Computed values

GGA-PBE run on zirconium silicon telluride (P4/nmm, no. 129) finished: atomic volume = 23 A^3/atom [expt.: volume 21.66 Å³/atom (295 K, diffraction)]
GGA-PBEsol run on MgZn (Pmma) finished: transverse elastic wave velocity in the polycrystal = 2.102 km s⁻¹, Debye characteristic temperature from elastic data = 272.8 K
Boltzmann equation in PBEsol run on Sr2LaAlO5 (Pna2_1, no. 33), temperature: 300 finished: average lattice thermal conductivity at 300 K from the Boltzmann transport equation (PBEsol) = 1.67 W/mK, PBEsol Boltzmann-transport lattice thermal conductivity κl along the lowest-κ direction at 300 K = 1.56 W/mK, lattice thermal conductivity anisotropy κ_max/κ_min at 300 K (PBEsol, BTE) = 1.17, mean relative phonon linewidth at 300 K (BTE, PBEsol) = 4.1 %, coherence fraction κC/κL at 300 K (PBEsol, BTE) = 34 %
GGA-PBE run on Na3VOS3 (Cmc2_1, no. 36) finished: atomic volume = 22 A^3/atom [expt.: volume 21.18 Å³/atom (diffraction)]
HSE06@PBE run on wurtzite aluminum nitride (P6_3mc, no. 186), at 10 GPa finished: computed Eg^dir = 5.973 eV [expt.: AlN (2H, P63mc) at ambient pressure: band gap 6.2 eV (direct)]
time-dependent LDA run on ScBeB4 (Cmmm, no. 65) finished: TDDFT principal electron energy-loss peak position = 22.0 eV
HSE06 with spin-orbit coupling run on Ca6SiN2Se (Cmmm, no. 65) finished: computed electronic band gap = 0.9 eV
PET-OMAD-S (machine-learned potential) run on HfTi2Mo3N6 (P3m1, no. 156), +1.6% biaxial strain in the (0001) plane, other dimensions held finished: E_strain = 9.592 meV/atom, mean in-plane stress (negative in compression) = 9.254 GPa
r²SCAN+rVV10 run on Pb(N3)Cl (P21/m) finished: density = 5.64 g/cc, energy above the convex hull of competing phases = 267 meV/atom, cohesive energy = 3.96 eV/atom
LDA run on β-tin, (101)-oriented surface, 5.7 Å film finished: specific surface energy = 0.5 J/m^2 [expt.: Sn (I41/amd): mean surface energy 0.685 J/m² (solid-vapour, at the melting point)]
r²SCAN+rVV10 run on SnReCl8 (Immm, no. 71) (remark: the magnetic order is undecided) finished: magnetic moment per atom = 0.1 μB per atom
PET-OMat-S (machine-learned potential) run on CdInAlO4 (R3m, no. 160) finished: frequency of the lowest Γ-point optical mode (negative values denote imaginary frequencies) = 71.64 cm⁻¹, isotropic average of the lattice thermal conductivity tensor at 300 K = 9.122 W/mK, κL perpendicular to c at 300 K = 12.09 W/mK, lattice thermal conductivity parallel to c (300 K) = 3.195 W/mK, mean κ_lat of the monoisotopic crystal at T = 300 K = 9.253 W/mK